Within r2SCAN, Sn4NbTi (space group I4/mcm) is found to have a plasma frequency of 3.35 eV, a rms Fermi velocity of 3.75 ×10⁵ m/s, a resistivity times mean free path of 18.3 ×10⁻¹⁶ Ω m², a lowest plasma frequency of 2.99 eV, a highest plasma frequency of 3.98 eV and a resistivity times mean free path along best axis of 13.0 ×10⁻¹⁶ Ω m².
ZrTiFe2 (space group P4/mmm) was studied in r2SCAN, where its quadrupole coupling size (Ti) equals 1.49 MHz, its highest NQR line (Ti) equals 0.319 MHz, its field gradient Vzz (Fe) equals 0.41 ×10²¹ V/m² and its field gradient's asymmetry (Fe) equals 0.00.
Re2Cd2O7 (space group Fd-3m) was studied in r2SCAN, where its energy of formation equals -1.55 eV per atom.
Cu5Nb (space group F-43m) was studied in PBEsol (remark: doubtful), where its resistivity at 300 K equals 65.8 μΩ cm.
Within r2SCAN+rVV10, C12H22CoO6 (space group P-1) is found to have an electrons per atom (filled shells, O 2p) of 4.7 and a band centre from the valence band top (filled shells, O 2p) of -5.31 eV.
Within r2SCAN, BaB2ZrS3O3 (space group P1) is found to have a mean electron mass of 2.29 electron masses.
Be2BiRbCl8 (space group R-3) was studied in r2SCAN shifted to the HSE06 gap+SOC, where its refractive index at long wavelengths equals 1.91, its electronic permittivity equals 3.64, its refractive index at 589 nm equals 1.98, its birefringence at long wavelengths equals 0.022, its birefringence at 589 nm equals 0.032 and its Abbe number equals 15.
Within AM05, Pb4Sn2Te3Se3 (space group C2/m) (remark: doubtful: it includes the strain energy of another functional's geometry) is found to have an energy of formation of -0.40 eV per atom.
BaHOCl (space group P63mc) was studied in HSE06+BSE, where its binding energy of the lowest direct exciton equals 0.961 eV, its energy of the lowest bright exciton equals 5.545 eV and its refractive index at 589 nm with excitons equals 1.796.
Im-3m Ta(110) on P-4m2 AlGaAs2(100) [zincblende (110)] was studied in r2SCAN+rVV10 with HSE06 band edges (remark: this method failed a lab check: a barrier's change between two metals on one substrate), where its electron barrier equals 0.532 eV and its hole barrier equals 1.22 eV.
Experimentally, SnVFe2 (Fm-3m) has a volume of 13.23 Å³/atom (diffraction). Heusler SnVFe2 was studied in rVV10, where its volume equals 13.8 Å³ per atom.
the (100) β-sodium aluminum hexahydride surface (space group Fm-3m) (outermost layer NaAlH4, subsurface H, from the bulk band edges) was studied in HSE06, where its surface electron affinity equals 0.92 eV.
Experiment gives unstrained InP (F-43m) a volume of 25.41 Å³/atom (diffraction). zinc blende indium phosphide (+2.4% axial strain in the [110] direction) was studied in GFN1-xTB (tight binding), where its volume equals 26.9 Å³ per atom.
Mg5SrGe3 (space group P6_3/mmc) was studied in r2SCAN, where its density equals 3.07 g/cm³, its energy above competing phases equals 269 meV/atom, its cohesive energy equals 2.62 eV/atom and its states at Fermi level equals 0.36 per eV per atom.
Within Ziman's formula (on r2SCAN's electron-phonon coupling, with PBEsol's spin-orbit correction), NbW4Ge2Si8 (space group I4/mmm) (spin-orbit: if heavy) is found to have a rise of the phonon-limited resistivity with temperature at 300 K in r2SCAN, with any correction for spin-orbit coupling of 0.396 % per K.
amorphous In53Al30Ga11Si6 oxide was studied in r2SCAN+rVV10 (remark: a learned potential made the glass; this method failed its lab check; its conductivities tend to be low), where its Allen-Feldman thermal conductivity (600 K) equals 0.906 W/(m K).
BaSnSi3O9 (space group P-6c2) was studied in r2SCAN, where its mean Bader charge (Ba) equals 1.72 e, its mean Bader charge (Sn) equals 2.71 e, its mean Bader charge (Si) equals 3.33 e and its mean Bader charge (O) equals -1.60 e.
Electrons in NbGaCa2O6 (space group C2/m) was studied in r2SCAN+SOC, where its Seebeck coefficient at 600 K (doping 1e+18 per cm³) equals -732 μV/K, its Seebeck coefficient at 600 K (doping 1e+19 per cm³) equals -534 μV/K, its Seebeck coefficient at 600 K (doping 1e+20 per cm³) equals -340 μV/K and its Seebeck coefficient at 600 K (doping 1e+21 per cm³) equals -170 μV/K.
Within r2SCAN+rVV10, BiEu2SrNa3Sb2 (space group Amm2) is found to have a field gradient Vzz (Sb) of 0.89 ×10²¹ V/m², a field gradient's asymmetry (Sb) of 0.14, a quadrupole coupling size (Sb) of 11.6 MHz and a highest NQR line (Sb) of 3.48 MHz.
MnP5O15 (space group P21/m) was studied in HSE06, where its calculated least direct gap equals 2.19 eV.
Within r2SCAN and HSE06, RuScSbO6 (space group P4_2nm) (remark: signs depend on the cell's orientation) is found to have a piezoelectric strain coefficient (d15) of 2.0 pC/N, a piezoelectric strain coefficient (d31) of 1.5 pC/N and a piezoelectric strain coefficient (d33) of -1.7 pC/N.
Ba2SrAs2O8 (space group R-3m) was studied in r2SCAN, where its electrons per atom (filled shells, Ba 5p) equals 5.9, its band centre from the valence band top (filled shells, Ba 5p) equals -10.14 eV, its electrons per atom (filled shells, As 4s) equals 0.5, its band centre from the valence band top (filled shells, As 4s) equals -7.23 eV, its electrons per atom (filled shells, As 4p) equals 1.2 and its band centre from the valence band top (filled shells, As 4p) equals -3.88 eV.
Within r2SCAN, Mg2AgAu5 (space group Pbam) is found to have an interband ε2 (0.5 eV) of 79, an interband ε2 (0.75 eV) of 29, an interband ε2 (1 eV) of 16, an interband ε2 (1.25 eV) of 7.7, an interband ε2 (1.5 eV) of 5.1 and an interband ε2 (2 eV) of 6.6.
V2Ta5 (space group R-3m) was studied in PET-OMAD-S (machine-learned potential), where its shear modulus (Hill average) equals 26.76 GPa, its Young's modulus (Hill average) equals 76.34 GPa, its elastic constant C11 equals 207.0 GPa, its elastic constant C12 equals 156.4 GPa, its elastic constant C13 equals 154.2 GPa and its elastic constant C33 equals 209.2 GPa.